First-principles data

In the lab, CuLaO2 (R-3m) shows a highest zone-centre phonon of 652 cm⁻¹ (3-layer polytype, powder, Raman). Calculations on delafossite CuLaO2 with optB86b-vdW (remark: without LO-TO splitting) yield a maximum zone-center phonon frequency (no LO-TO splitting) of 635 cm^-1. With r2SCAN+rVV10, we obtain for BiCl6Yb in #5 a principal component of the electric field gradient at the bismuth site of 3.55 ×10²¹ V/m², an asymmetry parameter η of the Bi EFG tensor of 0.51, a Bi quadrupolar coupling magnitude of 36.2 MHz and a frequency of the uppermost Bi NQR line of 5.91 MHz. Calculations on p-type conduction in Al2Mg2S3Te2 in #164 with HSE06 with spin–orbit coupling yield a thermoelectric power (TEP) at 300 K with doping of 1e+18 per cubic centimetre of 407 uV/K, a thermoelectric power (TEP) at 300 K with doping of 1e+19 per cubic centimetre of 213 uV/K and a thermoelectric power (TEP) at 300 K with doping of 1e+20 per cubic centimetre of 74 uV/K. With r2SCAN with HSE06 band edges, we obtain for a Li substitutional on Sr (Li(Sr)) in orthorhombic O3SnSr in #62 a 0–0 transition energy for electron capture starting from charge state 0 of 2.78 eV, a reorganization energy for electron capture by the q = 0 defect of 0.95 eV, an average phonon energy for electron capture in charge state 0 of 51 meV, a lower limit of the Huang-Rhys parameter for electron capture at q = 0 of 18.8, a classical electron capture barrier for charge state 0 of 0.88 eV and an Eem (radiative e⁻ capture, initial charge 0) of 1.83 eV.